Simulation summary

## Y6SnTe3S2 in C2/m
r²SCAN+rVV10 results
DOS(E_F) (with SOC): 0.42 per eV per atom

## NaSbTe2 in R-3m
r²SCAN+rVV10 results
valence-band separation E_v1 − E_v2: 0.60 eV

## Ba2CoB6O12 in R-3
r²SCAN+U shifted to the HSE06 gap results
n_∞: 1.70
electronic part of the relative permittivity (ε_el): 2.89
n at 589 nm: 1.72
zero-frequency electronic birefringence Δn(0): 0.085
Δn at 589 nm: 0.089
reciprocal dispersive power: 65

## Na3Ba3BiAs2 in P-62m, no. 189
r²SCAN+rVV10 results
convex hull distance ΔE_hull: 4 meV atom⁻¹
E_coh: 3.12 eV/atom
crystal density: 4.89 g/cm3
DFT+SOC formation energy: -1.036 eV/atom

## C16H10 in P2_1/c, no. 14
r²SCAN+rVV10 results
volume per atom: 10.2 Å³ per atom
measured: volume = 10.64 Å³/atom (100 K, diffraction)

## CaCr2O4 in Pnma, at 300 K
r²SCAN+U results
a-axis lattice thermal conductivity of a single 100 nm grain: 8.4 W m-1 K-1
lattice contribution to the thermal conductivity along b within one grain of size 100 nm: 20 W m-1 K-1
c-axis lattice thermal conductivity of a single 100 nm grain: 8.9 W m-1 K-1

## Rb2SrCdCl6 in Fm-3m, no. 225
AK13 results
harmonic mean of the directional hole effective masses: 1.317 m₀

## Ag2CdSiSe3S in Cm, no. 8
HSE06+SOC results
intrinsic carrier concentration n_i at T = 900 K: 3.1e+15 cm⁻³

## Ru3CuAl4 in P4/mmm
r²SCAN+SOC results
heat of formation: -0.67 eV/atom

## Sr2CdAs2 in Cmc2_1, no. 36
r²SCAN+rVV10 and r²SCAN results
Raman shift Δν̃ of the most intense peak: 143 cm^-1
Raman peak area percent (strongest line): 24
scattering efficiency of the strongest Raman line: 790 ×10⁻⁹ per cm per sr
Raman efficiency (total): 3200 ×10⁻⁹ per cm per sr
Tr(ε_∞)/3: 8.82

## HgGeSe in P21/m
r²SCAN+rVV10 results
average imaginary part of the interband relative permittivity (800–2500 nm): 20

## Mg2IrGa6 in P-3m1, no. 164
r2SCAN results
reflectivity (450 nm): 56 %
reflectivity (550 nm): 61 %
reflectivity (633 nm): 62 %
reflectivity (650 nm): 64 %